r²SCAN+U run on Mn6OF11 (C2) finished: magnetization M = 0.50 Bohr magnetons per atom
r²SCAN run on Sc3Hf2Al3 (Immm) finished: unscreened free-carrier plasma energy ħω_p = 3.10 eV, minimum Drude plasma frequency over polarization directions = 1.22 eV, lowest plasmon frequency = 14.99 eV, αs (opaque sample) = 43 %, fraction of daylight transmitted by a 10-nm-thick film = 17 %, width of the hyperbolic frequency range = 0.00 eV
r²SCAN+rVV10 run on RbNpI4 (P-1) finished: cell volume per atom = 47.8 Å^3/atom
SOGGA run on Hf6NiGa2 (P-62m), uniaxially strained by -1.5% along [0001] finished: density of states within about 0.2 eV of the Fermi energy = 0.996 states/eV per atom, stress along the uniaxial loading direction (positive for tension) = -2.617 GPa
r²SCAN run on VMnGaC (P-3m1) finished: bulk elastic modulus = 175 GPa
r²SCAN run on LuRh3C (Pm-3m) finished: reflectance trough wavelength = 740 nm, R_min at the reflectivity dip = 48 %
HSE06+D3 run on IrV2O7 (C2/c) finished: maximum local magnetic moment = 0.45 μB, magnetization = 0.12 T
r²SCAN+SOC run on Cu2GaBSe4 (I-4) finished: Seebeck coefficient S of the undoped material at 900 K = -492 μV/K
r²SCAN run on Mg4Zn3 (P63/m) finished: minimum magnesium–zinc bond distance d_min = 2.75 Å
TASK run on CoAl6Ge2 (P-62c) finished: density of states within about 0.4 eV of the Fermi energy = 0.369 states/eV per atom
r²SCAN run on Mn13Fe3 (Amm2), (011) surface finished: surface formation energy = 1.67 J/m²
r²SCAN+rVV10 run on Tb16B4Br23 (C2/m) finished: product of resistivity and electron mean free path along the least favourable axis = 941 ×10⁻¹⁶ Ω m², degree of transport spin polarisation = -89 %
PBEsol run on RbCl2F (P4/mmm) finished: cell volume per atom = 26.5 Å^3/atom
r²SCAN+U run on olivine LiFePO4 finished: bulk elastic modulus = 100 GPa [experiment: bulk modulus 99 GPa (olivine, powder, 300 K, equation of state from X-ray diffraction)]
r²SCAN+rVV10 run on Ba3BAsS7 (Pnma) finished: F_vib(50 K) = 40 meV atom⁻¹, F_vib(100 K) = 35 meV atom⁻¹, F_vib(200 K) = 15 meV atom⁻¹, F_vib(298 K) = -15 meV atom⁻¹, F_vib(600 K) = -148 meV atom⁻¹, F_vib(1000 K) = -382 meV atom⁻¹
r²SCAN+rVV10 run on Fm-3m DyH2(111) on P-4m2 InGaP2(100) [zincblende (110)] finished: shortest film–substrate distance = 1.87 Å, interface dipole = -1.65 eV
SCAN run on hausmannite (Mn3O4) finished: bulk elastic modulus = 147 GPa [experiment: bulk modulus 134 GPa (tetragonal spinel, powder, high-pressure XRD)]
r²SCAN run on CaCu3S3 (R-3) finished: Vzz(Ca) = -0.52 ×10²¹ V/m², asymmetry parameter η of the Ca EFG tensor = 0.00, Ca quadrupolar coupling magnitude = 0.512 MHz, position of the highest-frequency peak in the calcium NQR spectrum = 0.110 MHz, Vzz(Cu) = 1.33 ×10²¹ V/m², asymmetry parameter η of the Cu EFG tensor = 0.36
r²SCAN run on ScHf5Rh6 (Cmmm) finished: reflectance trough wavelength = 520 nm, R_min at the reflectivity dip = 29 %
HSE06 run on Tl4SrMn3F12 (Im-3m) finished: computed electronic band gap = 3.60 eV
r²SCAN+U run on m-HfO2 finished: computed electronic band gap = 4.59 eV [experiment: band gap 5.8 eV (monoclinic)]
r²SCAN+rVV10 run on SrSn4 (R-3m) finished: rigidity modulus = 23 GPa, elastic modulus (E) = 58 GPa
r²SCAN run on Li4SrYb2P4 (Immm) finished: Vzz(Li) = 0.06 ×10²¹ V/m², asymmetry parameter η of the Li EFG tensor = 0.28, Li quadrupolar coupling magnitude = 0.058 MHz, position of the highest-frequency peak in the lithium NQR spectrum = 0.029 MHz, Vzz(Sr) = 5.29 ×10²¹ V/m², asymmetry parameter η of the Sr EFG tensor = 0.53
r²SCAN run on ScCuAuGa (F-43m) finished: minimum gold–gallium bond distance d_min = 2.76 Å, minimum scandium–copper bond distance d_min = 2.76 Å
r²SCAN run on CeTcAsN (P4/nmm) finished: As 4s PDOS per atom integrated over occupied states = 1.6, mean energy of the filled arsenic 4s states measured from the Fermi level = -11.60 eV, As 4p PDOS per atom integrated over occupied states = 3.5, mean energy of the filled arsenic 4p states measured from the Fermi level = -3.80 eV, N 2p PDOS per atom integrated over occupied states = 3.6, mean energy of the filled nitrogen 2p states measured from the Fermi level = -2.77 eV
r²SCAN+rVV10 run on ordered GeSe0.25S0.75 (P-1), neutral S vacancy defect (Vac_S), 2i, frac. coords. 0.19 0.21 0.66, μ_S at the S-rich limit finished: defect formation energy without geometry optimisation = 2.86 eV, change in net magnetisation = 0.0 μB
r²SCAN run on YMg5Ir2 (Immm) finished: product of resistivity and electron mean free path along the least favourable axis = 22.9 ×10⁻¹⁶ Ω m²
r²SCAN+U run on K4Cr2O7 (C2) finished: hull distance = 59 meV atom⁻¹, density = 2.80 g/cc
rVV10 run on ordered In0.5Al0.5Cl3 (C2), ε_biax = +1% in the (001) plane finished: min. optical phonon freq. at Γ (imag. as negative) = 75.66 1/cm
HSE06+SOC run on InAs0.1875P0.8125/In0.4375Al0.3125Ga0.25As on InP(001) finished: conduction-band edge of the second layer above that of the first layer = 0.113 eV, valence-band edge of the first layer above that of the second layer = -0.186 eV, computed Eg(first layer) = 1.166 eV, computed Eg(second layer) = 1.094 eV
r²SCAN run on Nb2Pd3Se8 (Pbam), T = 300 K finished: median velocity of phonons carrying heat along the best-conducting direction = 2.0 km s⁻¹, median relaxation time of heat-carrying phonons along the highest-κ direction = 30 ps
r²SCAN with HSE06 band edges run on Cu2In2Se3S (C2), F substitutional on Se (F_Se), 2a site, fractional coordinates 0, 0.77, 0, growth limit where the defect forms most readily finished: formation energy (charge +1, Fermi level at VBM) = 0.50 eV, formation energy (charge 0, Fermi level at VBM) = 1.37 eV, formation energy (charge -1, Fermi level at VBM) = 2.46 eV